Formula	Symmetry	Case	experimental value	Theory	Remark	Result
Y3Fe2B2N3	I4/mmm, #139	-	-	r2SCAN	-	shear modulus 116 GPa; Young's modulus 283 GPa; Poisson ratio 0.22; density 6.02 g/cm³; hydrostatic bulk modulus 166 GPa; universal anisotropy index 0.43
ordered MgSe0.6Te0.4	R3m, #160	-	-	LDA	-	hole mass (harmonic mean over directions) 0.466 m_e
CaTi2O5 (calcium titanium oxide)	Cmcm, #63	-	-	r2SCAN shifted to the HSE06 gap	-	refractive index at 589 nm (along a) 1.82; refractive index at 589 nm (along b) 2.01; refractive index at 589 nm (along c) 1.84
Ta2CrCo intermetallic	Fm-3m, #225	-	-	PBEsol	-	lowest optical phonon at the zone centre (negative if imaginary) 161.7 cm⁻¹
Ba3Au3Zn intermetallic	C2/m, #12	-	-	r2SCAN	-	bulk modulus 34 GPa
lanthanum vanadate (010) (P21/c) with a CaO2H2(0001) (P-3m1) overlayer	-	-	-	r2SCAN+rVV10	-	work of separation 0.48 J/m²; shortest distance across 1.88 Å; interface dipole -1.71 eV
RbVOBr4	C2, #5	-	-	r2SCAN+rVV10	-	volume 27.5 Å³ per atom
CaAsP2	P-1, #2	temperature: 300	-	Boltzmann equation in r2SCAN	without scattering by electrons	mean lattice thermal conductivity in r2SCAN at 300 K 4 W/(m K); lattice thermal conductivity in its worst direction at 300 K by the Boltzmann equation in r2SCAN 2.75 W/(m K); ratio of the best direction's lattice thermal conductivity to the worst's at 300 K by the Boltzmann equation in r2SCAN 1.88
Sr2AlSiP	P21/m, #11	-	-	HSE06+SOC	-	undoped conductivity over relaxation time (600 K) 0.0076 ×10¹⁸ per Ω m s; undoped conductivity over relaxation time (900 K) 0.14 ×10¹⁸ per Ω m s
Cs3Sm3PuS8 (cesium samarium plutonium sulfide)	R-3m, #166	-	-	r2SCAN+rVV10	4f levels left out	energy above hull 14 meV/atom; density 4.74 g/cm³; net moment without 4f moments 4 μB per formula unit
ordered Ba0.5Ca0.5CrO4	P-3m1, #164	p-type transport	-	HSE06+SOC	-	Seebeck coefficient at 300 K (doping 1e+18 per cm³) 661 μV/K; Seebeck coefficient at 300 K (doping 1e+19 per cm³) 463 μV/K; Seebeck coefficient at 300 K (doping 1e+20 per cm³) 268 μV/K; Seebeck coefficient at 300 K (doping 1e+21 per cm³) 95 μV/K
BaGa2Se4 (barium gallium selenide)	Cccm, #66	(011) slab	-	r2SCAN+rVV10	-	surface ionization energy 6.11 eV
ScAs	P63/mmc	-	ScAs (Fm-3m): volume 20.39 Å³/atom (diffraction)	r2SCAN	-	volume 21.1 Å³ per atom
TiNb3Fe8 intermetallic	R3m, #160	-	-	r2SCAN	-	mean Bader basin volume (Ti) 10.6 Å³; mean Bader basin volume (Nb) 15.2 Å³; mean Bader basin volume (Fe) 13.3 Å³
rocksalt copper(II) oxide	-	-	-	PBEsol+DMFT	-	largest lasting moment of a d shell in the paramagnet 0.921 μB; largest instantaneous moment of a d shell 0.962 μB
BaCa2BiAs	P4mm	holes	-	r2SCAN+SOC	-	highest power factor over relaxation time (300 K) 7.4 ×10¹⁰ W/(m K² s); highest power factor over relaxation time (600 K) 15 ×10¹⁰ W/(m K² s); highest power factor over relaxation time (900 K) 16 ×10¹⁰ W/(m K² s)
Y2NbIr4Ge3 (yttrium niobium iridium germanide)	P-4m2, #115	-	-	r2SCAN	-	states at the Fermi level 0.56 per eV per atom
Mo0.5W0.5Se2 on MoSeS	-	-	-	HSE06 with r2SCAN's spin-orbit shift	-	theoretical lower sheet's gap 1.94 eV; theoretical upper sheet's gap 1.76 eV
HgZn(SCN)4	I-4	-	-	HSE06	-	theoretical least direct gap 3.94 eV; theoretical band gap with spin-orbit coupling 3.64 eV; theoretical least direct gap with spin-orbit coupling 3.94 eV
TiFe5Al2 intermetallic	P4/mmm, #123	-	-	r2SCAN	-	largest atomic moment 2.54 μB; magnetisation 1.14 T; size of the spin polarisation at Fermi level 47 %
MgTiPd2 intermetallic	Fm-3m, #225	lattice fixed to that of MgHfPd2	-	HSE06	-	density of states within about 0.2 eV of the Fermi level 0.602 states/eV per atom; mean Fermi velocity 5.497 10⁵ m/s
Ca3MgIn intermetallic	Cmcm, #63	-	-	PET-OMAD-S (machine-learned potential)	-	bulk modulus 26 GPa
Lu2MgFeO6 (lutetium magnesium iron oxide)	P-1, #2	-	-	r2SCAN+U	-	energy above hull 109 meV/atom; density 7.95 g/cm³
LaAuAl intermetallic	Pnma, #62	(100) slab, Au-terminated, with Al beneath	-	r2SCAN	-	outer atoms move out from slab middle (Au) -0.35 Å